Computed values

We ran DFT-LDA on Ti2B2C in R-3m and found that its ρ is 4.89 g/cc and its DOS(E_F) is 0.10 per eV per atom.
When SnPdK in P4/nmm is calculated with r2SCAN meta-GGA, the ρ is 4.93 g/cc, the cohesive energy per atom is 3.17 eV/atom and the DOS(E_F) is 0.294 per eV per atom.
Experiment gives Ba2YNbO6 (Fm-3m) a band gap of 3.8 eV (powder, diffuse reflectance). We ran r2SCAN meta-GGA on Ba2YNbO6 in Fm-3m and found that its calculated minimum direct band gap is 3.53 eV.
When ScBa2SbO6 (Fm-3m) is measured, the band gap is 4.2 eV (powder, diffuse reflectance). We ran r²SCAN+rVV10 on double perovskite ScBa2SbO6 and found that its calculated band gap E_g is 4.3 eV.
When Ga2CdGe2Te2Cl2 in P-3m1 is calculated with G0W0@r²SCAN (with r²SCAN's spin-orbit coupling added), the calculated G0W0+SOC direct band gap is 1.58 eV and the calculated difference between the direct and fundamental band gaps (G0W0+SOC) is 0.00 eV.
We ran r2SCAN meta-GGA on ThCu2Ba2Se5 in C2/m and found that its ρ is 6.36 g/cc, its E_hull (compound itself excluded from the hull) is -18 meV atom⁻¹ and its cohesive energy per atom is 4.72 eV/atom.
We ran r²SCAN+rVV10 on Y3PS3 in R3c and found that its cell volume per atom is 21 Å^3/atom.
When Sn2AgCaTe4 in P4/mmm is calculated with r²SCAN+rVV10, the ρ is 6.24 g/cc, the E_hull (compound itself excluded from the hull) is 63 meV atom⁻¹, the cohesive energy per atom is 3.38 eV/atom and the DOS(E_F) is 0.38 per eV per atom.